{"compound": "FeGaGe2", "space_group": "C2/m, monoclinic", "method": "r²SCAN", "bulk modulus B0 [GPa]": 73}
{"compound": "Cs4HI2Br", "space_group": "P2/m, monoclinic", "method": "r2SCAN+rVV10", "bromine 4p occupation number per atom": 5.8, "centre of gravity of the occupied Br 4p states with respect to the top of the valence band [eV]": -2.30}
{"compound": "P-6m2 LiPd(10-10) on Fm-3m MgO(100)", "method": "r2SCAN+rVV10", "shortest interfacial contact distance [Å]": 1.99}
{"compound": "Ba3WN4", "space_group": "Pmn21, orthorhombic", "method": "r²SCAN", "electron DOS effective mass [mₑ]": 0.95, "conduction band effective density of states Nc at 300 K [per cm³]": 2.3e+19, "energy separation between the two lowest conduction bands [eV]": 0.20, "effective mass of a hole (m*h) [mₑ]": 1.5, "hole DOS mass mdh [mₑ]": 1.5, "valence-band effective DOS at 300 K [per cm³]": 4.6e+19}
{"compound": "CuMn3O8", "space_group": "R-3m, rhombohedral", "method": "r2SCAN+U", "volume [Å³ per atom]": 10.9}
{"compound": "YTa3O9", "space_group": "P1, triclinic", "method": "r²SCAN", "effective hole mass 16° away from the [10−1] direction [mₑ]": 5.8, "hole effective mass at 17° from the normal to the ac plane [mₑ]": 7.4, "effective hole mass 21° away from the [101] direction [mₑ]": 12}
{"compound": "Cu2HgSnTe2S2", "space_group": "C2", "method": "r2SCAN+rVV10", "volume [Å³ per atom]": 25.1}
{"compound": "glassy 53HfO2·47SiO2", "method": "r2SCAN+rVV10", "remark": "a learned potential made the glass", "harmonic cV at 500 K [J/(g K)]": 0.450, "harmonic cV at 600 K [J/(g K)]": 0.472}
{"compound": "Sc3NiPt2Sn3", "space_group": "P-62m, hexagonal", "method": "r²SCAN", "electronic density of states at the Fermi level N(EF) [per eV per atom]": 0.23}
{"compound": "Pd2CoSn", "space_group": "F-43m, cubic", "method": "HSE", "computed electronic band gap [eV]": 0.00}
{"compound": "K2CoP4O12", "space_group": "Cc, monoclinic", "method": "r2SCAN+U", "volume [Å³ per atom]": 13.7}
{"compound": "AgCu2InS4", "space_group": "I-42m", "system": "on the lattice of AgCu2GaS4", "method": "LDA", "electronic density of states near the Fermi level (within about 0.2 eV) [states/eV per atom]": 0.596}
{"compound": "MgLa2ZrO6", "space_group": "R-3, rhombohedral", "system": "with the lattice vectors of MgLa2TiO6", "method": "SOGGA", "lowest optical phonon frequency at Γ (imaginary shown as negative) [cm^-1]": -73.60}
{"compound": "NiBiSe", "system": "(001) slab, t ≈ 9 Å, outermost Bi atoms replaced with Sb", "method": "BEEF-vdW", "work function [eV]": 4.74}
{"compound": "double perovskite Sr2GdSbO6", "method": "r²SCAN", "EFG Vzz (Sr) [×10²¹ V/m²]": -4.80, "asymmetry parameter η of the Sr EFG tensor": 0.31, "Sr NQCC (absolute value) [MHz]": 35.4, "highest zero-field quadrupole resonance frequency of the Sr nuclei [MHz]": 5.86, "EFG Vzz (Gd) [×10²¹ V/m²]": 2.68, "asymmetry parameter η of the Gd EFG tensor": 0.11}
{"compound": "CaNb2O4", "space_group": "Pbcm, orthorhombic", "system": "hole transport", "method": "r2SCAN + SOC", "maximum S²σ/τ at 300 K [×10¹⁰ W/(m K² s)]": 3.4, "maximum S²σ/τ at 600 K [×10¹⁰ W/(m K² s)]": 9.2, "maximum S²σ/τ at 900 K [×10¹⁰ W/(m K² s)]": 16}
{"compound": "BaSnP2", "space_group": "I-42d, tetragonal", "method": "r2SCAN+rVV10", "barium 5p occupation number per atom": 6.0, "centre of gravity of the occupied Ba 5p states with respect to the top of the valence band [eV]": -13.76, "tin 5s occupation number per atom": 1.2, "centre of gravity of the occupied Sn 5s states with respect to the top of the valence band [eV]": -8.76, "tin 5p occupation number per atom": 2.3, "phosphorus 3p occupation number per atom": 4.2}
{"compound": "Ti4Nb2C3P3", "space_group": "C2/c, monoclinic", "method": "r²SCAN", "electronic density of states at the Fermi level N(EF) [per eV per atom]": 0.31}
{"compound": "W2In2C", "space_group": "P63/mmc", "method": "GGA-PBEsol", "mass density [g/cm³]": 12.38, "mean NN distance [Å]": 2.392, "lattice constant a [Å]": 3.131, "c lattice constant [Å]": 19.26, "average of the 3 shortest interatomic distances from the W site [Å]": 2.127}
{"compound": "Sr2Cu4Zn3Ga", "space_group": "P-4m2, tetragonal", "method": "r²SCAN", "Ga NQCC (absolute value) [MHz]": 1.78, "highest zero-field quadrupole resonance frequency of the Ga nuclei [MHz]": 0.892}
{"compound": "Ag2PuO4", "space_group": "P2/m", "method": "r²SCAN", "computed electronic band gap [eV]": 0.74}
{"compound": "BP", "space_group": "P63/mmc, hexagonal", "method": "TM", "volume [Å³ per atom]": 9.9, "observed": "BP (F-43m): volume = 11.77 Å³/atom (diffraction)"}
{"compound": "glassy 76.5SiO2·19.1Al2O3·4.3B2O3", "method": "r2SCAN with HSE06's shift", "remark": "a learned potential made the glass", "computed optical band gap (Tauc) [eV]": 6.838, "index of refraction at 633 nm": 1.486}
{"compound": "Sc2PdGa2", "space_group": "P4/mbm, tetragonal", "method": "HSE", "elastic constant C33 [GPa]": 143.9, "elastic constant C44 [GPa]": 73.35, "Hill-averaged Poisson ratio": 0.288}